Computed values

r²SCAN+U+rVV10 run on paramelaconite (Cu4O3) finished: largest atomic magnetic moment = 0.64 μB, J_s = 0.00 T, FM stabilisation energy against the most favourable competing order = -19 meV per magnetic atom [experimental value: ordered moment = 0.46 μB (single crystal, for Cu, single-crystal neutron diffraction)]
r²SCAN+D4 run on MgZn4Se5 (I-4m2), -4.5% biaxial strain in the (001) plane finished: V/N = 22.2 Å³ per atom
r²SCAN+U run on CoInTeO6 (P312) finished: average second-order on-site IFC of Co atoms = 531 N/m, average second-order on-site IFC of In atoms = 213 N/m, average second-order on-site IFC of Te atoms = 741 N/m, average second-order on-site IFC of O atoms = 266 N/m
rVV10 run on C10H6S2 (P-1), 0.5 GPa finished: calculated VBM–CBM gap = 2.24 eV